Computed values

| Formula | Symmetry | Case | Theory | Result | experimental value |
|---|---|---|---|---|---|
| Sn3(PO4)Br3 | R3 | - | r2SCAN+rVV10 | heat of formation -1.52 eV/atom | - |
| rhombohedral YOF | R-3m, no. 166 | - | PBEsol | lowest Γ-point phonon frequency excluding acoustic modes (imaginary reported as negative) 135.5 1/cm; Tr(κL)/3 at 300 K 6.715 W/m-K; phonon thermal conductivity κph in the plane normal to c at 300 K 7.569 W/m-K; c-axis component of the lattice thermal conductivity tensor at 300 K 5.007 W/m-K; average lattice thermal conductivity of the isotopically pure crystal at 300 K 6.716 W/m-K | - |
| tetragonal SrSnO3 | - | - | r2SCAN | V/N 13.2 Å3/atom | SrSnO3 (Pnma): volume 13.13 Å³/atom (diffraction) |
| Na2O2 | P-62m | - | HSE06 | calculated VBM–CBM gap 3.98 eV | - |
| WS2 | P63/mmc, no. 194 | atomically thin sheet, 1-layer | rev-vdW-DF2 | surface ionisation energy 5.85 eV | WS2 (R3m): surface ionisation energy 5.74 eV (film, 1 layer) |
| Pt2GeSiTe2 | P21, no. 4 | - | r2SCAN | calculated VBM–CBM gap 0.41 eV | - |
| K2Li2ZrSe4 | C222, no. 21 | - | r2SCAN | net magnetic moment μ 0.00 μB/atom | - |
| CuMnF4 | P21, no. 4 | double counting: following, kelvin: 600 | PBEsol+DMFT at 600 K, paramagnetic | DMFT gap in the paramagnetic phase 6.6 eV; DMFT long-time local moment along one axis in the paramagnetic state, maximum over sites 4.9 μ_B; largest DMFT instantaneous local moment m_inst along the spin quantisation axis 4.92 μ_B | - |
| LuSnSbO6 | P312 | - | r2SCAN | me* 0.36 m_0 | - |
| RaSrMg2S4 | Cm, no. 8 | - | HSE06 | calculated VBM–CBM gap 3.59 eV | - |
| KPtTe2 | C2/m, no. 12 | - | r2SCAN+rVV10 | calculated VBM–CBM gap 0.83 eV | - |
| HfTaC | P3m1, no. 156 | - | PBEsol | lowest Γ-point phonon frequency excluding acoustic modes (imaginary reported as negative) 115.0 1/cm | - |
| AlN | F-43m, no. 216 | at p = 3 GPa | r2SCAN | static k value 7.9 | AlN (F-43m): static permittivity 8.07 (film, from the ellipsometric dielectric function) |
| α-Ti | P63/mmc, no. 194 | - | EAM (force field) | V/N 17.9 Å3/atom | volume 17.66 Å³/atom (diffraction) |
| InAuAlAs3 | Cm | - | r2SCAN | average distance from the Au site to its 4 nearest neighbors 2.507 angstrom | - |
| LiBiCu2O4 | P4/mmm, no. 123 | - | r2SCAN+rVV10 | V/N 11.3 Å3/atom | - |
| LiB2N2I | Imm2, no. 44 | - | rev-vdW-DF2 | net magnetic moment μ 0.00 μB/atom | - |
| CsRuP | P4/nmm, no. 129 | - | r2SCAN+rVV10 | V/N 32.5 Å3/atom | - |
| Ra2YBiO6 | Fm-3m | species: CO2 | r2SCAN+rVV10 | −ΔE_rxn for CO2 uptake 1.68 eV per molecule; CO2 uptake by weight in the first reaction step 10.4 % | - |
| Fe6CoPt | P4/mmm | -3.6% uniaxial strain along [110] | EAM (force field) | elastic strain energy 5.998 meV atom⁻¹; uniaxial stress (tension positive) -4.454 GPa | - |
| CdS | Cmc21 | - | PBEsol | elastic stiffness coefficient c11 85.42 GPa; elastic stiffness coefficient c12 52.37 GPa; elastic stiffness coefficient c13 45.10 GPa; elastic stiffness coefficient c33 94.49 GPa; elastic stiffness coefficient c44 14.93 GPa | - |
| MgV2H6 | R-3m | - | r2SCAN | V/N 6.6 Å3/atom | - |
| HgNiF5 | Immm, no. 71 | - | r2SCAN+U | site magnetic moment (max.) 1.14 μ_B; magnetization 0.12 T; absolute spin polarisation at the Fermi level 100 %; ferromagnetic stabilization energy relative to the lowest competing magnetic order 5.4 meV per magnetic atom | - |
| RhTaO4 | I41md, no. 109 | - | SevenNet-l3i5+D3(BJ) (machine-learned potential) | V/N 11.4 Å3/atom | - |
| SiP2 | Pbam, no. 55 | atomically thin sheet, 3 layers thick | PBE+D3(BJ) | energy of cleavage 0.47 J m-2 | - |
| LiLaTe2 | R-3m, no. 166 | temperature: 300 | PET-OMat, anharmonic (SCPH), static frequency at 300 K (on a structure that the potential relaxed and DFT didn't) | lowest static optical phonon frequency at Γ (SCPH, ML potential, 300 K) 79 1/cm | - |
| ZnThTeO6 | P-31c, no. 163 | - | HSE06 | heat of formation -2.12 eV/atom | - |
| BaCaSi | Pnma, no. 62 | - | LAK | net magnetic moment μ 0.00 μB/atom | - |
| half-Heusler LiZnSb | - | - | r2SCAN | theoretical density 5.05 g/cm^3; energy above the convex hull of competing phases 6 meV atom⁻¹; cohesive energy Ec 2.31 eV/atom | LiZnSb (GaGeLi type, P63mc): density 5.222 g/cm³ |
| PtTi3N2 | P63/mmc, no. 194 | - | PBEsol | ξ0 (clean limit) 547 nm; λ × mean-squared phonon energy 725 meV²; defect-free London length λL 59 nm; ωln 27.4 meV | - |
| ScS | P63/mmc | - | r2SCAN | phonon-limited resistivity at 300 K along the most conductive direction (r2SCAN) 37.23 μΩ cm; ρ_max/ρ_min over crystal directions in r2SCAN 2.86; ρph(77 K) from Ziman's formula with r2SCAN 5.16 μΩ cm; phonon-limited (1/ρ)(dρ/dT) at T = 300 K from r2SCAN 0.386 % per K; τ_Drude (300 K, r2SCAN) 13.2 fs; ħω_p (r²SCAN) 2.80 eV | - |
| HfPtSi | F-43m, no. 216 | ε_biax = +1.5% in the (111) plane, all other strains zero | PBEsol | elastic strain energy 9.189 meV atom⁻¹; mean in-plane stress (negative in compression) 5.659 GPa | - |